Formula; Symmetry; Case; experiment; Method; Remark; Result
InNiSc; P-62m, hexagonal; -; -; r2SCAN; metallic, and in good metals electrons carry most of the heat; "Pugh's ratio B/G 2.64; longitudinal elastic wave velocity (vl) 4.83 km/s; transverse sound velocity 2.42 km/s; average sound speed v_avg 2.72 km/s; Debye temperature TD 311 K; glass limit of κ_lat 0.79 W/(m K)"
ReLi5O6; C2/m, monoclinic; oxygen interstitial (O_i); -; r²SCAN with HSE06 band edges; -; "number of unpaired electrons per defect of charge +3 1; number of unpaired electrons per defect of charge +2 0.00; number of unpaired electrons per defect of charge +1 1; number of unpaired electrons per defect of charge 0 0.00"
Co5W3B2; Cmmm, orthorhombic; -; -; r2SCAN; -; computed band gap 0.00 eV
Mn2ScBa3O9; P-3m1, trigonal; -; -; PBEsol; -; enthalpy of formation -2.60 eV/atom
Ru2MnV; P4/mmm, tetragonal; -; -; r²SCAN with spin–orbit coupling; -; "μ_orb of Ru (spins ∥ c) -0.002 Bohr magnetons; Ru orbital magnetic moment (spin quantization axis along [110]) -0.003 Bohr magnetons"
Sc5YN6; C2/m, monoclinic; -; -; r²SCAN with spin–orbit coupling; The undoped crystal's own electrons and holes change the coefficient by 10 μV/K or more up to 10¹⁹ per cm³ at 600 K and up to 10²⁰ at 900 K, and the second set's often at heavier doping and lower temperature too. Those values, of which some even have their sign reversed, hang on the gap, and on giving electrons and holes the same relaxation time. r2SCAN usually makes a gap too narrow. HSE06 gives these bands a gap of 0.94 eV; "intrinsic charge-carrier density (ni, 300 K) 1.2e+16 per cm³; intrinsic charge-carrier density (ni, 600 K) 1.4e+18 per cm³; intrinsic charge-carrier density (ni, 900 K) 9.4e+18 per cm³"
SnInCu2; Amm2, orthorhombic; -; -; r2SCAN; -; "R(450 nm) 74 %; R(550 nm) 77 %; R(633 nm) 75 %; R(650 nm) 75 %"
Cd5ZnSSe5; P3m1; -1% biaxial strain in the (0001) plane; -; HSE06; -; computed band gap 1.54 eV
MnUF6·3H2O; C2/c, monoclinic; -; -; r²SCAN+U; -; magnetic moment per atom 0.41 Bohr magnetons per atom
InGa2Y3N6; C2/m, monoclinic; -; -; r²SCAN+D3(BJ)-ATM; -; wavenumber of the lowest-lying optical phonon at the Brillouin zone centre (negative if imaginary) -309.9 cm^-1
CuCaP2O7; P2_1/c, monoclinic; -; volume = 11.77 Å³/atom (diffraction); B3LYP; -; volume 12.3 Å³/atom
V6W5Ge; Immm; -; -; r2SCAN; -; "interband part of Im ε(ω) at a photon energy of 3 eV 24; interband part of Im ε(ω) at a photon energy of 5 eV 19"
KSnO(PO4); Pna21; Pr on K's site, site 4a at 0.13 0.78 0.26; -; HSE06; "further charges may be stable; 4f levels left out"; "ε(+2/0) − Ev 3.71 eV; Ec − ε(+2/0) 1.47 eV"
In3BiSr2O8; R3m, rhombohedral; -; -; r2SCAN; -; "E_hull 97 meV atom⁻¹; cohesive energy Ec 4.60 eV/atom; ρ 6.35 g/cm^3; DFT+SOC formation energy -2.019 eV/atom"
C4H7BrINS2; Cc, monoclinic; -; -; r²SCAN+rVV10; -; stiffness coefficient c46 -0.6 GPa
InAsO4; Pnma; -; -; r2SCAN; -; "mean onsite force constant of the indium atoms 260 N/m; mean onsite force constant of the arsenic atoms 779 N/m; mean onsite force constant of the oxygen atoms 273 N/m"
ilmenite-type zinc metastannate; R-3, rhombohedral; under uniaxial strain of +3.6% in the [0001] direction; -; PBEsol; -; wavenumber of the lowest-lying optical phonon at the Brillouin zone centre (negative if imaginary) 104.0 cm^-1
BiSrO2Br; Cmcm, orthorhombic; vacancy on the bromine sublattice (VBr); -; HSE06; further charges may be stable; "ε(+1/0) − Ev 3.33 eV; Ec − ε(+1/0) 0.93 eV; ε(0/-1) − Ev 3.90 eV; Ec − ε(0/-1) 0.36 eV"
SnBa5Te6; C2/m, monoclinic; fluorine on the tellurium site (FTe), on the 8j site with fractional coordinates 0.24, 0.34, 0.74; -; r²SCAN+rVV10 with HSE06 band edges; -; 300 K emission peak width (FWHM) for capture of a VBM hole by the 0 charge state 0.50 eV
Ag2PtNiO4; P2/m, monoclinic; under uniaxial strain of -3% in the [010] direction; -; PET-OMat-S (machine-learned potential); -; wavenumber of the lowest-lying optical phonon at the Brillouin zone centre (negative if imaginary) 27.70 cm^-1
AgC2S2O6F6; P-1; -; -; r²SCAN+rVV10; -; mean local plus induced spin moment per Ag atom 1 Bohr magnetons
Zr4Al3; P6/mmm; neutral Zr vacancy, site 2e at 0 0 0.24, Zr-rich; -; r2SCAN; -; defect formation enthalpy ΔHf 2.61 eV
L12 TiAl3; Pm-3m; +0.5% uniaxial strain along [110]; -; LDA; -; "DOS within ~0.2 eV of EF 0.580 states/eV per atom; average electron speed at the Fermi level 5.235 10⁵ m/s; energy relative to the unstrained structure 0.241 meV atom⁻¹; stress along the uniaxial loading direction (positive for tension) 1.012 GPa"
DyO2H2Cl; P2_1/m, monoclinic; hole carriers; -; HSE06; -; "S at carrier concentration 1e+18 cm⁻³ and T = 600 K 704 uV/K; S at carrier concentration 1e+19 cm⁻³ and T = 600 K 506 uV/K; S at carrier concentration 1e+20 cm⁻³ and T = 600 K 312 uV/K; S at carrier concentration 1e+21 cm⁻³ and T = 600 K 146 uV/K"
MoMnF6; P-1, triclinic; -; -; r²SCAN+U; -; "Pugh's ratio B/G 0.93; longitudinal elastic wave velocity (vl) 3.29 km/s; transverse sound velocity 2.19 km/s; average sound speed v_avg 2.39 km/s; Debye temperature TD 294 K; glass limit of κ_lat 0.73 W/(m K)"
double perovskite NbDySr2O6; -; lanthanum on the strontium site (LaSr); -; r²SCAN with HSE06 band edges; further charges may be stable; 300 K emission peak width (FWHM) for capture of a VBM hole by the 0 charge state 0.65 eV
VTiB2; Amm2, orthorhombic; 3/3 superlattice; -; PBEsol; -; DOS within ~0.4 eV of EF 0.469 states/eV per atom
MnCdTl2Cl6; R-3, rhombohedral; -; -; r²SCAN+U+rVV10 shifted to the HSE06 gap; -; "real part of the refractive index at 589 nm with the electric field perpendicular to c 2.03; nc(589 nm) 2.00"
Al2In2Sr3; C2/m, monoclinic; -; -; r2SCAN; -; "plasma frequency ωp 2.77 eV; Fermi-surface rms average of vF 4.85 ×10⁵ m/s; ρ0 × λ 32.9 ×10⁻¹⁶ Ω m²; minimum unscreened plasma frequency 1.39 eV; largest principal plasma frequency 4.15 eV; ρ0λ along the best axis 15.6 ×10⁻¹⁶ Ω m²"
Al0.5625In0.4375P/MgS heterojunction, strained to GaAs (110); -; -; -; HSE06 with spin–orbit coupling; -; "valence band offset (first layer relative to the second layer) 1.968 eV; computed band gap Eg of the first layer 2.196 eV; computed band gap Eg of the second layer 4.532 eV"
chalcopyrite SnBeAs2; -; -; -; r2SCAN; signs depend on the cell's orientation; "piezoelectric constant d14 -1.3 pC/N; piezoelectric constant d36 -1.2 pC/N"
ferroelectric orthorhombic hafnium oxide; -; magnesium–strontium complex (MgHf–SrHf); -; HSE06; the host may rearrange around Mg_Hf–Sr_Hf(0); "metastable ε(0/-1) − Ev 1.79 eV; metastable Ec − ε(0/-1) 4.29 eV"